Calculated properties

crystal & space group & functional & remark & result & observed \\
\hline
TlAgTiBr6 & P312 & HSE06 & - & calculated direct band gap 1.82 eV; calculated fundamental gap including spin–orbit effects 1.55 eV; calculated lowest direct bandgap including spin-orbit interaction 1.72 eV & - \\
Bi2Pd(SeO3)4 & P21/c & r²SCAN & - & calculated direct band gap 2.35 eV; calculated fundamental gap including spin–orbit effects 2.22 eV & band gap = 2.06 eV (powder, diffuse reflectance absorption edge) \\
Cu$_2$GeHgS$_2$Se$_2$ & C2 & HSE06 & - & calculated direct band gap 0.76 eV; calculated fundamental gap including spin–orbit effects 0.74 eV; calculated lowest direct bandgap including spin-orbit interaction 0.74 eV & - \\
scandium sulfate & R-3c & HSE06 & - & calculated direct band gap 6.60 eV; calculated fundamental gap including spin–orbit effects 6.55 eV & - \\
HgO$_6$Ru$_2$ & P-31m & HSE06 & - & calculated direct band gap 1.56 eV & - \\
Al$_3$Ga$_9$O$_{17}$ & R3m & HSE06 & - & calculated direct band gap 4.12 eV & - \\
Ca$_2$O$_8$Pt$_3$ & R-3m & HSE06 & - & calculated direct band gap 3.09 eV; calculated fundamental gap including spin–orbit effects 2.98 eV & - \\
Sr2TiSnO6 & Fm-3m & HSE06 & - & calculated direct band gap 4.85 eV; calculated fundamental gap including spin–orbit effects 4.83 eV; calculated lowest direct bandgap including spin-orbit interaction 4.83 eV & - \\
FrNaCl2 & P4/nmm & r2SCAN+rVV10 & - & calculated direct band gap 5.26 eV; calculated fundamental gap including spin–orbit effects 5.13 eV; calculated lowest direct bandgap including spin-orbit interaction 5.16 eV & - \\
As$_2$O$_9$Pb$_2$Ti & P2$_1$/c & HSE06 & - & calculated direct band gap 4.13 eV; theoretical density 6.52 g cm⁻³; energy relative to competing phases 9 meV atom⁻¹ & - \\
monoclinic GaTe & C2/m & r²SCAN & - & calculated direct band gap 1.51 eV & band gap = 1.66 eV (298 K) \\
AcGaO$_6$SrTi & P4$_2$/mmc & PBE0 & - & calculated direct band gap 5.56 eV; calculated fundamental gap including spin–orbit effects 5.56 eV; theoretical density 7.30 g cm⁻³; energy relative to competing phases 7 meV atom⁻¹ & - \\
ordered Sc$_{0.25}$Al$_{0.75}$N & Amm2 & r²SCAN & - & calculated direct band gap 3.71 eV & - \\
As$_2$S$_4$Sr & P1 & HSE06 & - & calculated direct band gap 2.19 eV; calculated fundamental gap including spin–orbit effects 2.07 eV & - \\
tetragonal Ca2F8NaPu & I4/mmm & r2SCAN+U & - & calculated direct band gap 2.00 eV; calculated fundamental gap including spin–orbit effects 1.77 eV & - \\
Co$_2$O$_5$Sb$_2$ & P4$_1$2$_1$2 & r2SCAN+U+rVV10 & - & calculated direct band gap 2.25 eV & - \\
RaSrCuO3 & C2/m & HSE06 & - & calculated direct band gap 3.17 eV; calculated fundamental gap including spin–orbit effects 2.64 eV & - \\
Cd$_2$MgO$_6$Pu & R3 & HSE06 & - & calculated direct band gap 2.70 eV & - \\
Cr$_2$LiO$_6$V & R3 & HSE06 & - & calculated direct band gap 2.55 eV & - \\
CsI$_3$O$_{13}$V$_2$ & Ima2 & HSE06 & - & calculated direct band gap 2.71 eV; calculated fundamental gap including spin–orbit effects 2.71 eV; calculated lowest direct bandgap including spin-orbit interaction 2.71 eV & - \\
spinel ZnIn2O4 & Fd-3m & HSE06 & - & calculated direct band gap 3.01 eV & - \\
MoO(AsF6)F3 & P21/c & HSE06 & - & calculated direct band gap 5.58 eV; calculated fundamental gap including spin–orbit effects 5.58 eV & - \\
C9H21CuIN3 & P-1 & HSE06 & - & calculated direct band gap 4.23 eV; calculated fundamental gap including spin–orbit effects 4.17 eV; calculated lowest direct bandgap including spin-orbit interaction 4.20 eV & - \\
Cl$_7$Mo$_2$O$_2$Tl & P-1 & HSE06 & - & calculated direct band gap 2.69 eV & - \\
Cu$_3$NaO$_6$Zr$_2$ & C2/m & HSE06 & - & calculated direct band gap 3.77 eV; calculated fundamental gap including spin–orbit effects 3.63 eV & - \\
Ba3TeO6 & R-3 & HSE06 & - & calculated direct band gap 4.41 eV; calculated fundamental gap including spin–orbit effects 4.35 eV; calculated lowest direct bandgap including spin-orbit interaction 4.41 eV & - \\
Ba$_6$Ge$_2$Sn & Immm & HSE06 & - & calculated direct band gap 0.48 eV; calculated fundamental gap including spin–orbit effects 0.47 eV & - \\
AsBiCa$_3$ & Pmmn & HSE06 & - & calculated direct band gap 1.17 eV; calculated fundamental gap including spin–orbit effects 0.90 eV; calculated lowest direct bandgap including spin-orbit interaction 0.90 eV & - \\
terbium disulfide & P2$_1$/c & HSE06 & 4f levels left out & calculated direct band gap 1.87 eV & - \\
Li$_2$O$_{17}$Sr$_8$ & I4/mmm & HSE06 & - & calculated direct band gap 4.94 eV; calculated fundamental gap including spin–orbit effects 4.93 eV & - \\
zirconium vanadate & Pa-3 & r²SCAN & - & calculated direct band gap 3.01 eV & optical gap = 2.05 eV (ceramic, 298 K, UV-vis absorption) \\
monoclinic Ac2BrNS & C2/m & HSE06 & - & calculated direct band gap 2.81 eV; calculated fundamental gap including spin–orbit effects 2.07 eV; calculated lowest direct bandgap including spin-orbit interaction 2.79 eV & - \\